Computed values

Formula  Space group  Case  Theory  Remark  Result  experiment
orthorhombic LaIrRhAs₂  Cmme, orthorhombic  substitutional phosphorus on the arsenic site (4-fold site), 1 out of 12  HSE06  doubtful: it includes the strain energy of another functional's geometry  substitution energy -0.67 eV  -
cubic Ca₂CuGa  Fm3̄m, cubic  -  r2SCAN  -  lowest optical phonon at the zone centre (negative if imaginary) 62.93 cm⁻¹; electron-phonon coupling constant λ 0.626; electrons' mean free path at 300 K 4.560 nm  -
Re2O4Cl5  P1  -  r²SCAN+rVV10  -  vibrational free energy (50 K) 52 meV/atom; vibrational free energy (100 K) 47 meV/atom; vibrational free energy (200 K) 27 meV/atom; vibrational free energy (298 K) -2 meV/atom; vibrational free energy (600 K) -129 meV/atom; vibrational free energy (1000 K) -354 meV/atom  -
huntite-type NdGa₃(BO₃)₄  -  -  r2SCAN  without LO-TO splitting  highest zone-center phonon frequency 1341 cm⁻¹  highest zone-centre phonon 1333 cm⁻¹ (powder, IR absorption in KBr)
cubic Fe₂MnGe  F4̄3m, cubic  -  r2SCAN  -  nearest neighbours (Fe–Ge) 2.54 Å; nearest neighbours (Fe–Mn) 2.54 Å  -
Nb2IrCo  R-3m  -  BLYP  doubtful: it includes the strain energy of another functional's geometry  formation energy -0.13 eV per atom  -
tetragonal Fe₂Co₄Zn₂C  I4/mmm, tetragonal  -  r2SCAN  -  resistivity times mean free path along worst axis 22.9 ×10⁻¹⁶ Ω m²; spin polarisation of current 75 %  -
rhombohedral Sr₃YAl₈  R3m, rhombohedral  -  r2SCAN  -  field gradient Vzz (Y) 0.45 ×10²¹ V/m²; field gradient's asymmetry (Y) 0.00  -